Computed values

1. Ti$_{2}$CN (Pmmn, no. 59), (010)-oriented surface, 4.2-Å-thick slab: PBE DOS within ~0.2 eV of E$_{F}$ 0.405 states/eV per atom
2. Ba2YNbO6 (Fm-3m): r2SCAN bulk modulus 148 GPa
3. rutile GeO$_{2}$ (P4$_{2}$/mnm, no. 136): HSE06 calculated band-gap energy 2.7 eV; vs measured: band gap 4.68 eV (rutile)
4. K3PdC2 (P-31m): r2SCAN volumetric mass density 2.25 g/cm^3, energy above the convex hull of competing phases 40 meV per atom, cohesive energy E$_{c}$ 3.66 eV atom⁻¹, total density of states (TDOS) at E$_{F}$ 0.08 per eV per atom
5. UO$_{2}$(SO$_{4}$) (P2$_{1}$/c, no. 14): HSE06+D3 cell volume per atom 15 A^3/atom; vs measured: volume 15.08 Å³/atom (diffraction)
6. body-centered cubic Li, initial space group I$\bar{4}$3d: PBEsol cell volume per atom 20 A^3/atom; vs measured: volume 21.05 Å³/atom (20 K, diffraction)
7. SnGeSi$_{4}$ (I$\bar{4}$m2, no. 119): PBEsol lowest zone-center optical phonon frequency (negative if imaginary) 75.88 cm-1, orientation-averaged phonon thermal conductivity at 300 K 29.70 W m-1 K-1, κ$_{ph}$(300 K) perpendicular to the c axis 36.12 W m-1 K-1, average lattice thermal conductivity of the isotopically pure crystal at 300 K 33.35 W m-1 K-1
8. sodium iodide (NaI) (Fm$\bar{3}$m, no. 225): PBEsol electron effective mass m* 0.26 mₑ
9. potassium beryllium tin telluride (K$_{2}$BeSnTe$_{4}$) (I$\bar{4}$2m, no. 121): HSE06 calculated band-gap energy 1.4 eV
10. KAlAs2O7 (P-1): HSE06 calculated band-gap energy 5.5 eV
11. BaNb6S8 (R-3): PBE calculated band-gap energy 0.0 eV
12. clinopyroxene MgGeO$_{3}$ (C2/c, no. 15): r2SCAN m$_{h}$* along the heaviest direction 7.75 mₑ, separation ΔE between the top valence band and the next lower band at the hole band edge 0.58 eV, minimum CB to CB+1 separation ΔE$_{min}$ around the CBM 2.11 eV, minimum energy spacing between the highest and second-highest valence bands near the band edge 0.42 eV, absolute CBM offset between spin channels 0.00 eV, splitting between the spin-up and spin-down valence band maxima 0.00 eV